Simulation summary

1. ZnCN2 [I-42d]: r2SCAN+D4 atomic volume 12.9 Å³ per atom; vs experiment: volume 13.16 Å³/atom (293 K, diffraction)